{"compound": "thallium iron sulfide (TlFeS2)", "space_group": "C2/m, No. 12", "experiment": "ordered moment 1.85 μB (powder, for Fe, neutron diffraction)", "method": "DFT-r2SCAN", "largest local moment [μ_B]": 3.18, "spontaneous magnetization [T]": 0.00}